Task: estimate the r²SCAN result for SnAsN3 (P21, No. 4).
Answer: G 47 GPa and elastic modulus (E) 114 GPa

Q: What does r2SCAN+rVV10 give for cubic V3Sn (110)/cubic BaZrO3 (110) (remark: this method failed a lab check: work of separation)?
A: The interface separation energy is 2.20 J m-2.

Q: What does r²SCAN give for RhZnIn2 (P63/mmc, No. 194)?
A: The elastic constant C11 is 179 GPa, the elastic constant C12 is 107 GPa, the elastic constant C13 is 63.5 GPa, the elastic constant C33 is 203 GPa and the elastic constant C44 is 44.8 GPa.

Q: What does r²SCAN give for Sc3Ta2C4 (C2/m, No. 12)?
A: The elastic constant C11 is 280 GPa, the elastic constant C12 is 88.9 GPa, the elastic constant C13 is 81.7 GPa, the elastic constant C22 is 368 GPa, the elastic constant C23 is 79.2 GPa and the elastic constant C33 is 374 GPa.

Q: What does r2SCAN+rVV10 give for (SeOF3)(PF6) (Pnma, No. 62)?
A: The V/N is 12.5 Å³ per atom.

Task: estimate the r2SCAN+rVV10 result for AcAs (Fm-3m, No. 225).
Answer: magnetic moment 0.00 μB/atom

Task: estimate the r2SCAN+rVV10 result for Mg2As2Te2Se3 (P-3m1, No. 164).
Answer: theoretical density 5.28 g cm⁻³, energy relative to the most stable decomposition products 28 meV atom⁻¹ and atomisation energy per atom 3.19 eV/atom

Q: What does r²SCAN give for Mo2Rh3Pt3 (P-6m2, No. 187)?
A: The ε″ (interband, 3 eV) is 30 and the ε″ (interband, 5 eV) is 8.1.

Q: What does r²SCAN give for W3Ni2N (P4132)?
A: The L* is 81, the a* is -1, the CIELAB yellow-blue coordinate b* is 2 and the CIE 1976 a,b chroma is 2.

Task: estimate the r²SCAN result for a-Mg36Co27Zr22Al15 (remark: a learned potential made the glass).
Answer: density (d) 4.542 g cm⁻³, CN_avg 12.17, average bond length 2.923 Å and formation energy relative to the pure elements -0.046 eV/atom

Q: What does r²SCAN give for Gd(OH)3 (gadolinium hydroxide) (P63/m, No. 176)?
A: The average second-order on-site IFC of Gd atoms is 231 N/m, the average second-order on-site IFC of O atoms is 367 N/m and the average second-order on-site IFC of H atoms is 284 N/m.

Q: What does r2SCAN+rVV10 give for the 121Sb Mössbauer spectrum of Na3Ba3SbAs2 (P-62m)?
A: The Sb Mössbauer shift δ (w.r.t. InSb) is 1.27 mm/s, the Mössbauer quadrupole coupling of antimony is 2.49 mm/s, the principal component of the electric field gradient at the antimony site is -5.69 ×10²¹ V/m² and the (V_xx − V_yy)/V_zz at the Sb site is 0.00.

Experiment gives Sr2In2O5 (Ima2) a volume of 15.46 Å³/atom (diffraction).
Q: What does PET-MAD-S 1.6 (machine-learned potential) give for brownmillerite Sr2In2O5 (Ima2)?
A: The V/N is 15.6 Å³ per atom.

Q: What does r²SCAN give for Nb2WB2 (P4/mbm, No. 127)?
A: The Nb 4d partial density of states at the Fermi level per eV per Nb atom is 0.29, the W 5d partial density of states at the Fermi level per eV per W atom is 0.45 and the B 2p partial density of states at the Fermi level per eV per B atom is 0.078.

Q: What does GGA-PBEsol give for a sheet of SnInBiTe4 (+3% uniaxial strain along a shortest lattice vector, other dimensions held)?
A: The mean nearest-neighbour (NN) spacing is 2.955 Å, the thickness excluding van der Waals radii is 10.70 Å, the min. Bi–1NN distance is 2.993 Å and the maximum distance from Bi to its first-shell neighbors is 3.263 Å.

Task: estimate the r²SCAN result for LaRhGe3 (I4mm, No. 107).
Answer: 400–700 nm absorption cross section per volume of a sphere in water in the small-particle limit 13 μm²/μm³ and 700–1350 nm absorption cross section per volume of a sphere in water in the small-particle limit 4.4 μm²/μm³

Task: estimate the r²SCAN result for Ba3Al2Sn3 (Cmcm, No. 63).
Answer: G 22.3 GPa, elastic modulus (E) 54.2 GPa, Poisson's ratio 0.22, theoretical density 5.15 g cm⁻³, bulk modulus under hydrostatic loading 31.1 GPa and universal elastic anisotropy index 0.61

Measurements on TaV2 (Fd-3m) find a shear modulus of 47.8 GPa (10 K, resonant ultrasound spectroscopy). Measurements on TaV2 (alloy, Im-3m) find a Young's modulus of 143.8 GPa (295 K, resonant ultrasound spectroscopy).
Q: What does GGA-PBEsol give for C15 Laves phase TaV2?
A: The electronic density of states near the Fermi level (within about 0.2 eV) is 1.514 states/eV per atom, the G_Hill is 40.29 GPa, the modulus of elasticity (Hill average) is 113.7 GPa, the elastic stiffness c11 is 277.3 GPa, the elastic stiffness c12 is 180.1 GPa and the elastic stiffness c44 is 35.52 GPa.

Task: estimate the r²SCAN result for ordered Ga0.25Al0.75As (P-43m, No. 215).
Answer: formation energy from the elements -0.58 eV/atom

Task: estimate the r²SCAN result for K2AlTlTe4 (I-42m, No. 121) (remark: doubtful).
Answer: static dielectric constant 11.6

Q: What does r2SCAN+rVV10 give for oP10-CrB4 (101)/cubic BaSe (100)?
A: The minimum interfacial distance is 2.15 Å and the interfacial dipole shift is 2.28 eV.

Task: estimate the r²SCAN result for Fr3KTe2O8 (P-3m1, No. 164).
Answer: electron density-of-states effective mass 0.51 m0, effective density of states in the conduction band at 300 K 9.2e+18 cm^-3, energy offset of the second conduction band from the first 0.89 eV, effective mass of a hole (m*_h) 7.1 m0, m*_DOS,h 9.0 m0 and valence-band effective DOS at 300 K 6.8e+20 cm^-3

Task: estimate the r2SCAN+D3(BJ) result for Pt3SeS3Te2 (P3m1, No. 156).
Answer: lowest optical phonon frequency at Γ (imaginary shown as negative) 31.69 cm-1

Q: What does r²SCAN give for MgAs2(2 1 1) surface (I4122, No. 98) (half a plane of As termination above Mg, from the bulk band edges)?
A: The surface ionization potential (IP) is 5.46 eV.

Task: estimate the r²SCAN result for neutral Sc on the Ru site (Sc_Ru) in K2ScRuO6 (Fm-3m, No. 225) (40-atom cell, from the pure elements).
Answer: energy of formation -0.76 eV

Q: What does r2SCAN+rVV10 with HSE06 band edges give for P63/mmc Lu(0001) on P63/mmc Zr2N2S(0001) (remark: this method failed a lab check: a barrier's change between two metals on one substrate)?
A: The barrier height Φ_Bn is -0.239 eV and the barrier height Φ_Bp is 1.67 eV.

Task: estimate the r²SCAN result for SrMg3Sn2 (C2/m).
Answer: Fermi-level DOS including spin-orbit effects 0.26 per eV per atom

Q: What does r²SCAN give for Hf4BiSbP2 (P-6m2, No. 187)?
A: The DOS(E_F) is 0.22 per eV per atom.

Q: What does r²SCAN give for Sc2NiPtC (P4/mmm, No. 123)?
A: The ε″ (interband, 3 eV) is 7.8 and the ε″ (interband, 5 eV) is 8.9.

Task: estimate the r2SCAN+rVV10 result for Tl3TiBr7 (Cm).
Answer: principal component of the electric field gradient at the titanium site 0.078 ×10²¹ V/m², (V_xx − V_yy)/V_zz at the Ti site 0.73, size of the Ti NMR quadrupolar coupling C_Q 0.465 MHz and highest Ti NQR frequency 0.094 MHz

Q: What does r²SCAN give for ordered ZrAs0.5P0.5 (R3m, No. 160)?
A: The elastic constant C11 is 218 GPa, the elastic constant C12 is 76.8 GPa, the elastic constant C13 is 95.2 GPa, the elastic constant C33 is 240 GPa, the elastic constant C44 is 107 GPa and the elastic constant C14 is -17.7 GPa.

Q: What does r2SCAN+U give for YFe2CmO6 (Pmc21)?
A: The effective hole mass parallel to a is 3.1 m0, the hole effective mass along b is 6.1 m0 and the c-axis hole effective mass is 13 m0.